Computed values

Within DFT (r2SCAN), Na2SrCeO4 (#10) is found to have an electron effective mass of 28.00 m0. Within DFT (r2SCAN), ScGe3 (#63) is found to have an electron-phonon coupling strength of 0.47, a proportion of the total e-ph coupling strength λ carried by the three lowest-lying branches of 14 %, a superconducting transition temperature of 0.96 K, an anisotropic superconducting transition temperature of 1.1 K, a McMillan T_c of 1.1 K and a T_c^AD of 1.1 K. Within r²SCAN+U, LiNbO3-type FeScO3 (#161) is found to have a total magnetic moment per atom of 0.0 μB/atom. HfSn3S5Se3 (#6) was studied in r²SCAN+D3(BJ), where its electron effective mass equals 0.48 m0. Within r²SCAN+rVV10, C14H12O2 (P-1) is found to have an electron effective mass at 19° from the c axis of 4.6 m0, an electron effective mass along a direction 21° from [10−1] of 6.2 m0 and a conduction-band effective mass 8° off the ac-plane normal of 10 m0. Tl2PbHgI6 (#1) was studied in r²SCAN+rVV10, where its occupation n_6s per Tl atom equals 2.0, its centroid of the occupied Tl 6s PDOS (E_VBM = 0) equals -3.99 eV, its occupation n_6p per Tl atom equals 0.9, its occupation n_6s per Pb atom equals 2.0, its centroid of the occupied Pb 6s PDOS (E_VBM = 0) equals -6.92 eV and its occupation n_6p per Pb atom equals 1.6. Within r²SCAN+rVV10, PSe (#12) is found to have a m_h at 3° to [001] of 0.41 m0, a hole effective mass along b of 1.4 m0 and an effective hole mass along a direction tilted 3° from the normal to the b–c plane of 1.6 m0. TaSeS (#160) was studied in r²SCAN+rVV10, where its V_zz(Ta) equals -15.7 ×10²¹ V/m², its EFG asymmetry parameter η at the Ta site equals 0.00, its absolute value of eQV_zz/h at the tantalum nucleus equals 1205 MHz, its highest pure quadrupole resonance frequency of tantalum equals 258 MHz, its V_zz(Se) equals -7.64 ×10²¹ V/m² and its EFG asymmetry parameter η at the Se site equals 0.00. Within DFT-PBEsol, PtBiSb (P213) is found to have a calculated VBM–CBM gap of 0.0 eV. Within r²SCAN+U, LiCrP2O7 (#5) is found to have a density-of-states mass of conduction electrons of 6.6 m0, a CB effective density of states at 300 K of 4.3e+20 cm⁻³, an energy offset of the next same-spin conduction band of 0.02 eV, a hole eff. mass of 11 m0, a m*_DOS,h of 19 m0 and a 300 K effective density of valence-band states N_V of 2.1e+21 cm⁻³. Within DFT (r2SCAN), RbNaMgO2 (#15) (at 20 GPa) is found to have a low-frequency dielectric constant of 7. Within DFT (r2SCAN), the (10-10) surface plane of HfAuAl (#189) (17.5 Å film) is found to have a work function Φ of 4.0 eV. BaSe3 (#113) (on the lattice of BaTe3) was studied in DFT-PBEsol, where its ⟨d_NN⟩ equals 2.691 Å and its average distance from the Se site to its first coordination shell equals 2.985 Å. Within DFT (r2SCAN), the (111) surface plane of Ag3NiF6 (#14) is found to have a work function Φ of 6.3 eV. Within r²SCAN+rVV10, NaLiHfCl6 (P-31c) is found to have an enthalpy of formation of -2.2 eV/atom. Within hybrid DFT (HSE06), Na2CdNiF6 (#14) is found to have a calculated direct gap E_g^dir of 5.29 eV. Within hybrid DFT (HSE06), X2-Sc2SiO5 is found to have a calculated VBM–CBM gap of 6.4 eV. ScNbO4 (#88) was studied in DFT (r2SCAN), where its electron–LO-phonon coupling constant α_e equals 4.55, its electron polaron binding energy E_p equals 344 meV, its Fröhlich coupling constant α for holes equals 3.56, its h⁺ polaron binding energy equals 264 meV, its m* (hole polaron) equals 5.0 m0 and its average longitudinal optical (LO) phonon energy equals 70 meV. Within DFT (r2SCAN), LaZrSbO6 (#149) is found to have a lowest zone-center optical phonon frequency (negative if imaginary) of 97.28 cm⁻¹. CaGe2 (#164) was studied in DFT (r2SCAN), where its compression modulus equals 57 GPa. Sr2Ta2O7 (#63) (at 10 GPa) was studied in DFT (r2SCAN), where its a-axis lattice constant equals 3.917 Å, its b equals 26.20 Å, its lattice constant c equals 5.591 Å, its density equals 7.514 g/cm^3, its ⟨d_NN⟩ equals 2.010 Å and its shortest bond length from O to its first coordination sphere equals 1.833 Å. In experiments on Sr2Ta2O7 (Cmcm), a = 3.938, b = 27.199, c = 5.693 Å (on the paper's own axes). La vacancy in La4Si2O7Se3 (I41/amd) (site 16h at 0 0.01 0.33) was studied in r²SCAN with HSE06 band edges (remark: further charges may be stable), where its PL band width W(300 K) for electron capture by the -2 state equals 0.43 eV. A Sn_In center in CuPt-type InGaP2 (in the growth that favours it most) was studied in r²SCAN with HSE06 band edges, where its defect formation energy of the +1 charge state for E_F at the valence band edge equals -0.80 eV and its defect formation energy of the 0 charge state for E_F at the valence band edge equals 0.67 eV. Within r²SCAN+rVV10, an Amm2 BaTiO3(010)/Ia-3 La2O3(110) junction is found to have a work of interfacial separation of 1.92 J/m2, a shortest nearest-neighbour distance across the interface of 1.89 Å and an interface dipole Δ of 1.68 eV.